{"formula": "Y2NiPdO6", "sg": "P21/c, #14", "case": "at 300 K", "xc": "r²SCAN+U", "median heat-carrier MFP [nm]": 36, "median v_g of heat-carrying phonons [km s⁻¹]": 3.1, "median phonon lifetime (heat-carrying modes) [ps]": 8.2}
{"formula": "Pm-3m ScPt(110) on I-42d CaGeN2(001)", "xc": "r²SCAN+rVV10", "remark": "this method failed a lab check: work of separation", "work of interfacial separation [J m-2]": 2.46}
{"formula": "Ca2Co4Ge3P", "sg": "P4mm, #99", "case": "gap: HSE06, wavelength: 365, period: 100, width: 30, height: 150", "xc": "Meep, on PBEsol", "wire grid polarizer contrast ratio at 365 nm [dB]": 25.1, "wire-grid polarizer transmittance at 365 nm [%]": 65}
{"formula": "TiVMoN3", "sg": "P3m1", "xc": "MACE-MPA-0 (machine-learned potential)", "ΔH_f [eV per atom]": -0.99}
{"formula": "MgHgS2", "sg": "P3m1", "case": "La on Hg's site", "xc": "r²SCAN with HSE06 band edges", "(1+/0) charge transition level above the VBM [eV]": 1.71, "(1+/0) charge transition level below the CBM [eV]": 0.02}
{"formula": "SrCaMgAs2", "sg": "Cmc21, #36", "xc": "r²SCAN+rVV10", "ΔH_f [eV per atom]": -1.30}
{"formula": "orthorhombic molybdic anhydride", "case": "Li at an interstitial site (Li_i)", "xc": "DD-RSH-CAM", "remark": "further charges may be stable", "(1+/0) charge transition level above the VBM [eV]": 3.82, "(1+/0) charge transition level below the CBM [eV]": 0.86}
{"formula": "CaP4O11", "sg": "Cmce, #64", "case": "Ca-site Mg (Mg_Ca), in the growth that favours it most", "xc": "r²SCAN with HSE06 band edges", "formation energy with the Fermi level at midgap [eV]": 0.29}
{"formula": "FeCo3", "sg": "P4/mmm, #123", "case": "(1 0 2)-oriented surface, outermost layer FeCo3, subsurface FeCo3", "xc": "r2SCAN", "Co surface-atom displacement along the outward normal, referenced to the slab center [Å]": -0.06, "Fe surface-atom displacement along the outward normal, referenced to the slab center [Å]": 0.03}
{"formula": "C4H14I6N2Pb", "sg": "P21/c", "xc": "r²SCAN+rVV10", "main component V_zz of the EFG tensor at N [×10²¹ V/m²]": 1.49, "asymmetry parameter of the electric field gradient at N": 0.35, "N NQCC (absolute value) [MHz]": 0.734, "maximum nitrogen nuclear quadrupole resonance (NQR) frequency [MHz]": 0.615, "main component V_zz of the EFG tensor at Pb [×10²¹ V/m²]": -14.3, "asymmetry parameter of the electric field gradient at Pb": 0.19}
{"formula": "La4PtNi2Pd", "sg": "Pmm2, #25", "xc": "r2SCAN", "volume [Å^3/atom]": 24.2}
{"formula": "Ca5NbN5", "sg": "Cm, #8", "xc": "r2SCAN", "remark": "signs depend on the cell's orientation", "electronic contribution to the Pockels coefficient r33 [pm/V]": 3.92, "electronic contribution to the Pockels coefficient r53 [pm/V]": 2.10, "electronic contribution to the Pockels coefficient r13 [pm/V]": -1.74, "electronic contribution to the Pockels coefficient r31 [pm/V]": 1.80, "electronic contribution to the Pockels coefficient r51 [pm/V]": -1.57, "electronic contribution to the Pockels coefficient r11 [pm/V]": 1.01}
{"formula": "Ni2ZrAl", "sg": "Fm-3m, #225", "xc": "B3LYP", "lattice constant a [Å]": 6.145, "measured": "a = 6.123 Å (Cu2MnAl type)"}
{"formula": "Cr2Fe", "sg": "Fmmm, #69", "xc": "RPA@PBEsol", "remark": "doubtful: it includes the strain energy of another functional's geometry", "ΔH_f [eV per atom]": 0.07}
{"formula": "VS2Br2", "sg": "P-1, #2", "xc": "HSE06", "computed energy gap [eV]": 2.50}
{"formula": "SrPd4Si2", "sg": "P42/mnm, #136", "xc": "r2SCAN", "Pd NQCC (absolute value) [MHz]": 78.8, "maximum palladium nuclear quadrupole resonance (NQR) frequency [MHz]": 23.4, "main component V_zz of the EFG tensor at Si [×10²¹ V/m²]": 1.36, "asymmetry parameter of the electric field gradient at Si": 0.15}
{"formula": "In4Bi5", "sg": "C2/m, #12", "xc": "r²SCAN+rVV10", "avg. Bader vol. (In) [Å³]": 26.9, "avg. Bader vol. (Bi) [Å³]": 33.9}
{"formula": "Mg2PdAl", "sg": "P63/mmc, #194", "xc": "r2SCAN", "remark": "metallic, and in good metals electrons carry most of the heat", "Pugh's ductility index (B/G)": 1.76, "longitudinal sound velocity [km s⁻¹]": 5.81, "speed of sound (transverse waves) [km s⁻¹]": 3.30, "average sound velocity [km s⁻¹]": 3.67, "θ_D [K]": 417, "theoretical minimum κ_L [W/(m K)]": 1.0}
{"formula": "C6H4BrNO", "sg": "P21/c", "xc": "r²SCAN+rVV10", "electron effective mass m* [mₑ]": 12.00}
{"formula": "stishovite (silicon(IV) oxide)", "sg": "P42/mnm, #136", "xc": "DD-RSH-CAM", "computed energy gap [eV]": 9.53, "measured": "optical gap = 8.75 eV (single crystal, 290 K, optical absorption threshold)"}
{"formula": "TiAl3-type Pd3In", "sg": "I4/mmm, #139", "case": "In-site Y (Y_In), 20% Y", "xc": "LDA", "DOS within ~0.4 eV of E_F [states/eV per atom]": 0.516}
{"formula": "W0.53Zr0.28Al0.14Cu0.05 metallic glass", "xc": "r2SCAN", "remark": "a learned potential made the glass", "Kubo-Greenwood dc resistivity at T = 300 K [μΩ cm]": 168}
{"formula": "amorphous Y0.7Ta0.3O1.8 on GaN", "xc": "r²SCAN with hybrid band edges", "remark": "a learned potential made the glass", "valence band offset (barrier for holes from GaN into Y0.7Ta0.3O1.8) [eV]": 1.273}
{"formula": "NaGa2PaCl8", "sg": "P2/m, #10", "xc": "r²SCAN+rVV10", "main component V_zz of the EFG tensor at Na [×10²¹ V/m²]": -0.69, "asymmetry parameter of the electric field gradient at Na": 0.63, "Na NQCC (absolute value) [MHz]": 1.75, "maximum sodium nuclear quadrupole resonance (NQR) frequency [MHz]": 0.929, "main component V_zz of the EFG tensor at Ga [×10²¹ V/m²]": 6.70, "asymmetry parameter of the electric field gradient at Ga": 0.51}